Atomic electron affinity
- Rb: 0.49 eV
- Sr: 0.052 eV